Simulation summary

With HSE06, we obtain for triclinic C17H18O (P-1, #2) a calculated band gap of 4.56 eV.

Calculations on MgIr3O8 (Cmmm) with r²SCAN yield a bulk modulus K of 239 GPa.

Calculations on rhombohedral Sr-Ir-Zn compound Sr3Ir7Zn2 (R-3m, #166) with r²SCAN yield a plasma frequency of 2.54 eV, an RMS Fermi velocity of 2.58 ×10⁵ m/s, a product of resistivity and mean free path of 22.4 ×10⁻¹⁶ Ω m², a minimum plasma energy ħω_p of 0.98 eV, a ħω_p (max) of 3.03 eV and a product of resistivity and electron mean free path along the most favourable axis of 16.0 ×10⁻¹⁶ Ω m².

Calculations on the La_Zr–P_Si center in zircon-type ZrSiO4 with r²SCAN yield a metastable acceptor ionization energy (0/−1) of 5.26 eV and a metastable charge-state transition level (−1/−2) referenced to the VBM of 4.70 eV.

With r2SCAN+rVV10 shifted to the HSE06 gap, we obtain for monoclinic C18H16BrNO4 (P21, #4) a n∞ of 1.74, a high-frequency dielectric constant of 3.01, a n at 589 nm of 1.77, a birefringence in the long-wavelength limit of 0.140, a refractive-index anisotropy at 589 nm of 0.156 and a Vd of 25.

Calculations on trigonal CoAs2O6 (P-31m, #162) with r2SCAN+U yield a rate of change of the top mode's frequency with pressure of 3.9 cm-1/GPa, a mode gamma of the highest-energy phonon of 0.82, a minimum Grüneisen coefficient of vibrational modes with wavenumbers of at least 50 cm-1 of 0.2 and a bulk modulus B of 157 GPa.

In the lab, Y2Ge2O7 (P43212) shows a refractive index of 1.84. Calculations on tetragonal yttrium digermanate with r²SCAN yield a high-frequency dielectric constant of 3.49, a phonon contribution to the static permittivity of 7.33, an index of refraction of 1.87, a birefringence Δn of 0.014, a normal-incidence reflectance below the band gap of 0.092 and an electronic polarizability of 15.6 Å³ per formula unit.

Calculations on trigonal MgBe2V2O8 (magnesium beryllium vanadium oxide) (P-3, #147) (temperature: 300) with HSE06 yield a lattice thermal cond. κ_latt ∥ c (T = 300 K, HSE06, Boltzmann eq.) of 8.99 W/(m K).

When SrIn2O4 (Pnma) is measured, the volume is 13.10 Å³/atom (diffraction). With r²SCAN, we obtain for CaFe2O4-type strontium indium oxide a volume per atom of 13.3 A^3/atom.

Calculations on tetragonal Ba-Au-Sn compound BaAu2Sn2 (I4/mmm, #139) with r²SCAN yield a width of the photon-energy range with hyperbolic dispersion of 0.00 eV and an absorptive part ε2 of the interband dielectric function averaged from 800 to 2500 nm of 23.

Calculations on the H_i defect in monoclinic SnHgAg2TeS3 (Cm, #8) with the study of a defect (r2SCAN+rVV10, against HSE06's band edges) yield a ΔHf of the defect at EF = E_VBM + Eg/2 in its most favorable growth limit of 0.84 eV.

With r²SCAN, we obtain for Cu8SiS6 (Pmn21) a bulk modulus K of 80 GPa.

With DD-RSH-CAM with spin-orbit coupling, we obtain for triclinic Li3HTeO5 (P-1, #2) a calculated band gap of 6.90 eV.

Calculations on CuCoPdO4 (Imma) with r2SCAN+U yield an energy above the convex hull of 36 meV per atom and a ρ of 6.76 g/cm3.

Calculations on the Co_Ni defect in monoclinic Y2NiAl4Si2 (yttrium nickel aluminum silicide) (C2/m, #12) (1 in 4) with MACE-MPA-0 (machine-learned potential) yield a substitution energy E_sub of -0.15 eV.

With r²SCAN, we obtain for Sb substituting for Sn (site 2 of 3) in La2PdCu3Sn4 (C222) (1 in 12) an a-axis lattice constant of 6.458 Å, a cell length b of 6.452 Å, a length of lattice vector c of 10.50 Å, a ⟨dNN⟩ (dopant site, 4-fold coordination) of 2.658 Å and a lattice volume change on a per-atom basis of 0.246 %.